Computed values

TiIrCoGe (I-4m2), (100) surface, 9.6 Å film by mBEEF => electron work function 4.26 eV
Al<sub>4</sub>CuNiRu<sub>2</sub> (Cm, #8), Co replacing Ni, substitution level 1/4 by HSE12s => density of states within about 0.4 eV of the Fermi energy 0.241 states/eV per atom
Au<sub>2</sub>CuNi (Cmmm, #65) by DFT-r2SCAN => magnitude of e²qQ/h at the Cu site 5.13 MHz, Cu NQR frequency ν<sub>NQR</sub> (highest line) 2.69 MHz
As<sub>3</sub>CaRh<sub>4</sub>Sr<sub>2</sub> (P-4m2, #115) by DFT-r2SCAN => second-order elastic constant C<sub>11</sub> 154 GPa, second-order elastic constant C<sub>12</sub> 75.5 GPa, second-order elastic constant C<sub>13</sub> 76.3 GPa, second-order elastic constant C<sub>33</sub> 150 GPa, second-order elastic constant C<sub>44</sub> 41.8 GPa, second-order elastic constant C<sub>66</sub> 65.9 GPa
Hf<sub>7</sub>O<sub>16</sub>Sr<sub>2</sub> (R-3, #148) by r2SCAN+rVV10 => E<sub>f</sub> -3.80 eV/atom
Gd<sub>5</sub>Si<sub>3</sub> on Si(001), with segregated Be by r2SCAN with HSE06 band edges (remark: this method failed its lab check; 4f levels left out) => E<sub>c</sub> − E<sub>F</sub> at the interface 0.34 eV, E<sub>F</sub> − E<sub>v</sub> at the interface 0.78 eV
amorphous Zr83Nb17 oxide by DFT-r2SCAN (remark: a learned potential made the glass) => static dielectric constant ε<sub>0</sub> 24.2
Sr2CaWO6 (Fm-3m) by GW (G0W0@r2SCAN) => calculated minimum direct energy gap 4.94 eV, quasiparticle weight at the valence band maximum 0.76, Z(CBM) 0.81, calculated fundamental gap including spin–orbit effects 4.85 eV, calculated E<sub>g</sub>^dir (with SOC) 4.92 eV [measured: Sr2CaWO6 (P21/c): optical gap 3.6 eV (at room temperature, from the onset of optical absorption); Sr2CaWO6 (double perovskite, P21/c): band gap 3.51 eV (powder, optical gap quoted from earlier work)]
CuGa<sub>4</sub>La<sub>2</sub>Pd<sub>3</sub> (P-4m2, #115) by DFT-r2SCAN => reflectance at 450 nm 48 %, reflectance at 550 nm 60 %, reflectance at 633 nm 67 %, reflectance at 650 nm 67 %
UMo6S8 (R-3) by DFT-PBEsol => magnetization M 0.13 μ_B/atom
C40 TaSi2 (P6422), Sb substituting for Ta, 11.1% Sb by DFT-r2SCAN => lattice parameter a 4.802 angstrom, c-axis lattice parameter 6.677 angstrom, average distance from the dopant site to its 10 nearest neighbors 2.831 angstrom, volumetric strain based on volume per atom 3.078 %
Cu2Sn2Cl7 (C2/m) by r2SCAN+rVV10 shifted to the HSE06 gap => long-wavelength refractive index 2.55, clamped-ion dielectric permittivity ε(∞) 6.52, long-wavelength birefringence 1.132, birefringence value (Δn) at λ = 589 nm 1.814, absorption threshold for vertical transitions at α = 1 μm⁻¹ 1.20 eV